First-principles data

* Mg4Cd4S7Se [P3m1], on the lattice of Mg4Zn4S7Se: DFT-HSE06 calculated band gap 3.2 eV
* diamond cubic Si [Fd-3m], S on Si's site next to a vacancy of Si: DFT-HSE06 (remark: shallow levels aren't counted) highest stable charge 1 e, lowest stable charge -1 e
* SnPd4Sb3 [#44]: DFT-r2SCAN elastic constant (C11) 153 GPa, elastic constant (C12) 86.6 GPa, elastic constant (C13) 110 GPa, elastic constant (C22) 176 GPa, elastic constant (C23) 86.8 GPa, elastic constant (C33) 153 GPa
* amorphous 72.6SnO2-21.7Ga2O3-5.7In2O3 (mol%): r2SCAN+rVV10 (remark: a learned potential made the glass) density 6.240 g/cm³, Young's modulus 128.270 GPa, mean coordination of the cations 5.450, mean bond length 2.027 Å, formation energy -1.831 eV/atom
* V2O8S [#62]: r2SCAN+rVV10 mean Bader basin volume (V) 7.2 Å³, mean Bader basin volume (S) 3.6 Å³, mean Bader basin volume (O) 15.8 Å³
* Ni2BaSi2 [#129]: DFT-r2SCAN volume 19 Å³ per atom; vs experimental value: Ni2BaSi2 (Cmcm): volume = 19.70 Å³/atom (diffraction)
* MoNi3Te4 [#215]: DFT-r2SCAN elastic constant (C11) 75.1 GPa, elastic constant (C12) 30.9 GPa, elastic constant (C44) 18.8 GPa
* ordered TiCu2Ga0.5Al0.5 [#123]: DFT-r2SCAN (remark: metallic, and in good metals electrons carry most of the heat) bulk over shear modulus 2.51, longitudinal sound speed 5.74 km/s, transverse sound speed 2.93 km/s, mean sound speed 3.28 km/s, Debye temperature 412 K, minimum lattice thermal conductivity 1.1 W/(m K)
* LaLuO2 [R-3m]: DFT-r2SCAN reflectance (450 nm) 49 %, reflectance (550 nm) 70 %, reflectance (633 nm) 73 %, reflectance (650 nm) 73 %
* wurtzite BP [P63mc], Si on B's site: DFT-HSE06 transition level above valence band (+1/0) 1.65 eV, transition level below conduction band (+1/0) 0.06 eV
* Ru5Si3(110) grown on hexagonal Si3N4(10-10): r2SCAN+rVV10 shortest distance across 1.92 Å, interface dipole -0.56 eV
* Ta2SnO6 [#12]: DFT-HSE06 calculated least direct gap 3.77 eV, calculated band gap with spin-orbit coupling 3.22 eV, calculated least direct gap with spin-orbit coupling 3.71 eV